Computed values

PET-MAD-S 1.6+D3(BJ) (machine-learned potential) run on CO2 (Pnma) finished: average volume per atom = 14.2 A^3/atom [lab value: CO2 (Pa-3): volume 14.82 Å³/atom (150 K, diffraction)]
PBEsol + spin-orbit coupling run on damiaoite (PtIn2) finished: electron–phonon coupling constant λ = 0.33, partial λ of the lowest three phonon branches relative to λ_tot = 50 %, Tc = 0.00 K, superconducting critical temperature Tc (anisotropic calculation) = 0.00 K, electronic specific heat coefficient γ including electron-phonon enhancement = 3.6 mJ/(K² mol of formula units), DOS at EF summed over both spin channels = 0.39 per eV per atom